Simulation summary

Q: What does PBEsol give for fergusonite lanthanum niobate (LaNbO4) [C2/c] (pressurized to 4 GPa)?
A: The min. optical phonon freq. at Γ (imag. as negative) is 118.0 1/cm, the orientation-averaged linear thermal expansion coefficient α_L(300 K) is 7.758 ×10⁻⁶ K⁻¹, the Grüneisen parameter at 300 K is 1.432, the heat capacity C_p at 300 K is 116.88 J/(mol K) and the entropy S at T = 298.15 K is 119.04 J/(mol K).
Measurements on LaNbO4 (C2/c) at ambient pressure find a linear thermal expansion coefficient of 14 10⁻⁶/K (298 to 777 K).

Task: estimate the PET-OMAD-S (machine-learned potential) result for tetragonal Ga2PN [P-4m2].
Answer: min. optical phonon freq. at Γ (imag. as negative) 132.8 1/cm, orientation-averaged linear thermal expansion coefficient α_L(300 K) 7.758 ×10⁻⁶ K⁻¹, basal-plane linear expansion coefficient α_⊥ at 300 K -4.663 ×10⁻⁶ K⁻¹, c-axis coefficient of thermal expansion (CTE) at 300 K 32.60 ×10⁻⁶ K⁻¹, Grüneisen parameter at 300 K 1.206 and heat capacity C_p at 300 K 82.44 J/(mol K)

Task: estimate the PBEsol result for AlB2-type scandium diboride (ScB2) (pressurized to 10 GPa).
Answer: min. optical phonon freq. at Γ (imag. as negative) 455.7 1/cm, orientation-averaged linear thermal expansion coefficient α_L(300 K) 4.513 ×10⁻⁶ K⁻¹, basal-plane linear expansion coefficient α_⊥ at 300 K 3.323 ×10⁻⁶ K⁻¹, c-axis coefficient of thermal expansion (CTE) at 300 K 6.893 ×10⁻⁶ K⁻¹, Grüneisen parameter at 300 K 1.172 and heat capacity C_p at 300 K 46.74 J/(mol K)
Experimentally, ScB2 (P6/mmm) at ambient pressure has a linear thermal expansion coefficient of 7.1 10⁻⁶/K (293 to 873 K, average over directions) and a linear thermal expansion coefficient of 4.9 10⁻⁶/K (along c, 303 to 1373 K).

Task: estimate the PBEsol result for tetragonal ordered Sn0.25Si0.75 [P-4m2].
Answer: min. optical phonon freq. at Γ (imag. as negative) 92.17 1/cm, orientation-averaged linear thermal expansion coefficient α_L(300 K) 3.158 ×10⁻⁶ K⁻¹, Grüneisen parameter at 300 K 0.471, heat capacity C_p at 300 K 21.35 J/(mol K) and entropy S at T = 298.15 K 25.65 J/(mol K)

Task: estimate the PBEsol result for perovskite-type YRh3B [Pm-3m].
Answer: min. optical phonon freq. at Γ (imag. as negative) 115.3 1/cm, orientation-averaged linear thermal expansion coefficient α_L(300 K) 7.450 ×10⁻⁶ K⁻¹, Grüneisen parameter at 300 K 1.770, heat capacity C_p at 300 K 111.50 J/(mol K) and entropy S at T = 298.15 K 144.15 J/(mol K)

Q: What does PET-OMAD-S (machine-learned potential) give for rhombohedral CuBa2O2Br [R-3m]?
A: The min. optical phonon freq. at Γ (imag. as negative) is 40.61 1/cm, the orientation-averaged linear thermal expansion coefficient α_L(300 K) is 12.58 ×10⁻⁶ K⁻¹, the Grüneisen parameter at 300 K is 1.110, the heat capacity C_p at 300 K is 136.74 J/(mol K) and the entropy S at T = 298.15 K is 220.20 J/(mol K).

Task: estimate the PET-OMAD-S (machine-learned potential) result for CdS [P63/mmc].
Answer: min. optical phonon freq. at Γ (imag. as negative) 61.50 1/cm, orientation-averaged linear thermal expansion coefficient α_L(300 K) 19.61 ×10⁻⁶ K⁻¹, basal-plane linear expansion coefficient α_⊥ at 300 K 15.42 ×10⁻⁶ K⁻¹, c-axis coefficient of thermal expansion (CTE) at 300 K 27.99 ×10⁻⁶ K⁻¹, Grüneisen parameter at 300 K 2.310 and heat capacity C_p at 300 K 49.54 J/(mol K)
Measurements on CdS (P63mc) find a linear thermal expansion coefficient of 4 10⁻⁶/K (in the basal plane, 298 K), a linear thermal expansion coefficient of 4 10⁻⁶/K (along c, 293 K), a Grüneisen parameter of 0.49 (298 K) and a heat capacity of 48.7 J/(mol K) (298 K). Measurements on CdS (phase not stated) find a linear thermal expansion coefficient of 4.2 10⁻⁶/K (polycrystal, 300 K, pressed).

Q: What does PBEsol give for L12 Cu3Pt (pressurized to 3 GPa)?
A: The min. optical phonon freq. at Γ (imag. as negative) is 147.6 1/cm, the orientation-averaged linear thermal expansion coefficient α_L(300 K) is 10.54 ×10⁻⁶ K⁻¹, the Grüneisen parameter at 300 K is 2.059, the heat capacity C_p at 300 K is 97.16 J/(mol K) and the entropy S at T = 298.15 K is 132.32 J/(mol K).

Q: What does PET-OMAD-S (machine-learned potential) give for akimotoite (magnesium metasilicate) (MgSiO3) (pressurized to 6 GPa)?
A: The min. optical phonon freq. at Γ (imag. as negative) is 293.0 1/cm, the orientation-averaged linear thermal expansion coefficient α_L(300 K) is 5.695 ×10⁻⁶ K⁻¹, the basal-plane linear expansion coefficient α_⊥ at 300 K is 5.588 ×10⁻⁶ K⁻¹, the c-axis coefficient of thermal expansion (CTE) at 300 K is 5.909 ×10⁻⁶ K⁻¹, the Grüneisen parameter at 300 K is 1.258 and the heat capacity C_p at 300 K is 78.70 J/(mol K).
Experimentally, MgSiO3 (R-3) at ambient pressure has a linear thermal expansion coefficient of 8.13 10⁻⁶/K (298 to 876 K, X-ray cell volumes) and a heat capacity of 77 J/(mol K) (300 K, smoothed fit to three published calorimetric data sets). Experimentally, MgSiO3 (enstatite, Pbca) at ambient pressure has a Grüneisen parameter of 1.23 (300 K). Experimentally, MgSiO3 (ilmenite, R-3) at ambient pressure has a linear thermal expansion coefficient of 10 10⁻⁶/K (along c, 298 to 876 K).

Task: estimate the PET-OMAD-S (machine-learned potential) result for breithauptite (NiSb) [P63/mmc].
Answer: min. optical phonon freq. at Γ (imag. as negative) 141.3 1/cm, orientation-averaged linear thermal expansion coefficient α_L(300 K) 16.02 ×10⁻⁶ K⁻¹, basal-plane linear expansion coefficient α_⊥ at 300 K 14.53 ×10⁻⁶ K⁻¹, c-axis coefficient of thermal expansion (CTE) at 300 K 19.00 ×10⁻⁶ K⁻¹, Grüneisen parameter at 300 K 2.336 and heat capacity C_p at 300 K 49.14 J/(mol K)
When it is measured, the heat capacity is 49.7 J/(mol K) (B8, 298 K).

Q: What does PBEsol give for chalcopyrite CuGaS2 [I-42d]?
A: The min. optical phonon freq. at Γ (imag. as negative) is 84.50 1/cm, the orientation-averaged linear thermal expansion coefficient α_L(300 K) is 7.452 ×10⁻⁶ K⁻¹, the Grüneisen parameter at 300 K is 0.966, the heat capacity C_p at 300 K is 90.12 J/(mol K) and the entropy S at T = 298.15 K is 117.52 J/(mol K).
In experiments on it, the linear thermal expansion coefficient is 8 10⁻⁶/K (chalcopyrite, 295 K, X-ray diffraction) and the heat capacity is 89.2 J/(mol K) (single crystal).

Q: What does PET-OMAD-S (machine-learned potential) give for delafossite copper gallium oxide (CuGaO2)?
A: The min. optical phonon freq. at Γ (imag. as negative) is 121.2 1/cm, the orientation-averaged linear thermal expansion coefficient α_L(300 K) is 7.290 ×10⁻⁶ K⁻¹, the basal-plane linear expansion coefficient α_⊥ at 300 K is 10.87 ×10⁻⁶ K⁻¹, the c-axis coefficient of thermal expansion (CTE) at 300 K is 0.127 ×10⁻⁶ K⁻¹, the Grüneisen parameter at 300 K is 1.131 and the heat capacity C_p at 300 K is 78.56 J/(mol K).

Q: What does PBEsol give for hexagonal ruthenium aluminide (RuAl) [P63/mmc]?
A: The min. optical phonon freq. at Γ (imag. as negative) is 90.34 1/cm, the orientation-averaged linear thermal expansion coefficient α_L(300 K) is 10.13 ×10⁻⁶ K⁻¹, the basal-plane linear expansion coefficient α_⊥ at 300 K is 9.321 ×10⁻⁶ K⁻¹, the c-axis coefficient of thermal expansion (CTE) at 300 K is 11.75 ×10⁻⁶ K⁻¹, the Grüneisen parameter at 300 K is 2.225 and the heat capacity C_p at 300 K is 47.16 J/(mol K).

Q: What does PET-OMAD-S (machine-learned potential) give for hexagonal LiO [P63/mmc]?
A: The min. optical phonon freq. at Γ (imag. as negative) is 132.3 1/cm, the orientation-averaged linear thermal expansion coefficient α_L(300 K) is 24.38 ×10⁻⁶ K⁻¹, the basal-plane linear expansion coefficient α_⊥ at 300 K is 28.43 ×10⁻⁶ K⁻¹, the c-axis coefficient of thermal expansion (CTE) at 300 K is 16.27 ×10⁻⁶ K⁻¹, the Grüneisen parameter at 300 K is 1.464 and the heat capacity C_p at 300 K is 2.294 k_B per atom.
Measurements on LiO (P63/mmc) find a heat capacity of 70.67 J/(mol K) for Li2O2 (298 K).

Q: What does PBEsol give for Ga3P2As [I-4m2]?
A: The min. optical phonon freq. at Γ (imag. as negative) is 79.17 1/cm, the orientation-averaged linear thermal expansion coefficient α_L(300 K) is 5.430 ×10⁻⁶ K⁻¹, the Grüneisen parameter at 300 K is 0.728, the heat capacity C_p at 300 K is 134.46 J/(mol K) and the entropy S at T = 298.15 K is 171.12 J/(mol K).

Q: What does PET-OMAD-S (machine-learned potential) give for ZrAg2Cd [Fm-3m]?
A: The min. optical phonon freq. at Γ (imag. as negative) is 110.8 1/cm, the orientation-averaged linear thermal expansion coefficient α_L(300 K) is 14.99 ×10⁻⁶ K⁻¹, the Grüneisen parameter at 300 K is 2.247, the heat capacity C_p at 300 K is 99.84 J/(mol K) and the entropy S at T = 298.15 K is 168.96 J/(mol K).